Computed values

- monoclinic ordered In0.6Ga0.4P0.8As0.2 (space group Cm), In(Ga)⁰ center (site 1 of 2), supercell size: 30 atoms: B3LYP theoretical widest gap in the density of states around EF 1.869 eV, theoretical gap between the highest occupied and lowest unoccupied levels 1.869 eV
- rhombohedral ordered Ca2NCl0.5I0.5 (space group R-3m), Cu(i)⁰ center, supercell size: 32 atoms: LAK theoretical widest gap in the density of states around EF 2.460 eV, theoretical gap between the highest occupied and lowest unoccupied levels 0.000 eV
- wurtzite MgTe, Be(Mg) center, 4.17% Be-doped: HSE06 theoretical widest gap in the density of states around EF 3.304 eV, theoretical gap between the highest occupied and lowest unoccupied levels 3.304 eV [experiment: undoped MgTe (β, wurtzite, P63mc): band gap 3.49 eV (direct)]
- monoclinic CuAsTe3 (space group P2_1), Bi(As) center, 1 in every 8 substituted: HSE06 (remark: doubtful) theoretical widest gap in the density of states around EF 0.374 eV, theoretical gap between the highest occupied and lowest unoccupied levels 0.374 eV
- orthorhombic K2Ag2TiS4 (space group C222), Ga(Ti) center, 1 in every 4 substituted: optB88-vdW theoretical widest gap in the density of states around EF 1.719 eV, theoretical gap between the highest occupied and lowest unoccupied levels 0.000 eV
- monoclinic Cd7S2Se3Te2 (space group Cm), Sb(Te) center (site 2 of 2), 1 in every 6 substituted: HSE06 theoretical widest gap in the density of states around EF 0.240 eV, theoretical gap between the highest occupied and lowest unoccupied levels 0.000 eV
- tetragonal Hf2TiSiO8 (space group I-4m2), Sc(Ti) center, 1 in every 4 substituted: MS1 theoretical widest gap in the density of states around EF 4.311 eV, theoretical gap between the highest occupied and lowest unoccupied levels 0.000 eV
- rhombohedral ordered Cd0.4Zn0.6S0.2Se0.8 (space group R3m), Va(Zn)⁰ center (site 1 of 3), supercell size: 30 atoms: HSE06 (remark: doubtful: the moment doesn't fit the electron count, so bands are partly filled on this k-mesh) theoretical widest gap in the density of states around EF 1.599 eV, theoretical gap between the highest occupied and lowest unoccupied levels 0.000 eV, total magnetic moment per cell 1 Bohr magnetons, highest spin magnetic moment among all atomic sites 0.162 Bohr magnetons
- 1T-HfS2: HSE06 theoretical widest gap in the density of states around EF 1.855 eV, theoretical gap between the highest occupied and lowest unoccupied levels 1.855 eV [experiment: band gap 2.0 eV (indirect)]
- monoclinic K2Li2ZrTe4 (space group C2): HSE06 theoretical widest gap in the density of states around EF 2.225 eV, theoretical gap between the highest occupied and lowest unoccupied levels 2.225 eV
- triclinic Ga6AlAs4Sb3 (space group P1), P(As) center (site 2 of 4), 1 in every 8 substituted: r²SCAN theoretical widest gap in the density of states around EF 0.723 eV, theoretical gap between the highest occupied and lowest unoccupied levels 0.723 eV
- Cs4HBr3 (space group Cmmm): r2SCAN+SOC theoretical widest gap in the density of states around EF 3.521 eV, theoretical gap between the highest occupied and lowest unoccupied levels 3.521 eV
- Pb3O4 (space group Pbam): MVS theoretical widest gap in the density of states around EF 1.444 eV, theoretical gap between the highest occupied and lowest unoccupied levels 1.444 eV [experiment: Pb3O4 (P42/mbc): band gap 2.1 eV (powder, optical)]
- In2AlP2As (space group P3m1), Cd substituting for In (site 1 of 4), 1 in 16: HSE06 (remark: doubtful) theoretical widest gap in the density of states around EF 1.174 eV, total magnetic moment per cell 0.000 Bohr magnetons, highest spin magnetic moment among all atomic sites 0.000 Bohr magnetons
- tetragonal Mn3O4 (space group I4_1/a): B3PW91 theoretical widest gap in the density of states around EF 2.839 eV, theoretical gap between the highest occupied and lowest unoccupied levels 2.839 eV, highest spin magnetic moment among all atomic sites 4.457 Bohr magnetons [experiment: Mn3O4 (hausmannite, I41/amd): ordered moment 3.25 μB (for Mn, 4.7 K, octahedral B' site)]
- orthorhombic Ca2HfThBr12 (space group Pmm2): HSE03 theoretical widest gap in the density of states around EF 1.990 eV, theoretical gap between the highest occupied and lowest unoccupied levels 1.990 eV
- Ni2SiO4 (space group Fd-3m), Re substituting for Si, 1 in 8: HSE06 (remark: doubtful: the cells may be in different spin or electronic states, so their differences needn't come from the stated change) theoretical widest gap in the density of states around EF 1.750 eV, theoretical gap between the highest occupied and lowest unoccupied levels 0.891 eV
- Pb7F12Br2 (space group P-6), Sn substituting for Pb (4-fold site), 1 in 14: PBEsol theoretical widest gap in the density of states around EF 3.564 eV, theoretical gap between the highest occupied and lowest unoccupied levels 3.564 eV
- CaGeO3 wollastonite (space group P-1): GW (G0W0@PBE) theoretical widest gap in the density of states around EF 5.858 eV, theoretical gap between the highest occupied and lowest unoccupied levels 5.858 eV
- chalcopyrite CdGeP2, Si(Cd) center, 1 in every 10 substituted: HSE06 theoretical widest gap in the density of states around EF 1.202 eV, theoretical gap between the highest occupied and lowest unoccupied levels 0.000 eV [experiment: undoped CdGeP2 (I-42d): band gap 1.7 eV (single crystal, absorption edge and electroreflectance)]
- orthorhombic CuGeO3 (space group Pmma), Zn(Cu) center, 1 in every 6 substituted: HSE06 (remark: not the ground state) theoretical widest gap in the density of states around EF 3.251 eV, theoretical gap between the highest occupied and lowest unoccupied levels 3.251 eV, total magnetic moment per cell 5 Bohr magnetons, highest spin magnetic moment among all atomic sites 0.776 Bohr magnetons [experiment: undoped CuGeO3 (Pmma): optical gap 3.5 eV (roughly, at an unstated temperature, from the absorption edge)]
- tetragonal ordered Sc0.5Ga0.25Al0.25N (space group I-4), In(Al) center, 1 in every 4 substituted: HSE06 theoretical widest gap in the density of states around EF 3.966 eV, theoretical gap between the highest occupied and lowest unoccupied levels 3.966 eV
- CaO, Sr(Ca) center, 1 in every 27 substituted: r2SCAN+D4 theoretical widest gap in the density of states around EF 4.172 eV, theoretical gap between the highest occupied and lowest unoccupied levels 4.172 eV [experiment: undoped CaO (Fm-3m): band gap 7.03 eV]
- tetragonal PbO (space group P4/nmm), Ta(Pb) center, 5% Ta-doped: TM theoretical widest gap in the density of states around EF 1.143 eV, theoretical gap between the highest occupied and lowest unoccupied levels 0.000 eV [experiment: undoped PbO (litharge (α, tetragonal), P4/nmm): band gap 1.9 eV]